Yb2CrO6 (C2/c) | the Hubbard-I limit (on PBEsol, with multiplets scaled to measurement) | f ion's valence in the Hubbard-I limit 3 | energy to bring an electron from the filled bands into the f shell, in the Hubbard-I limit 3.8 eV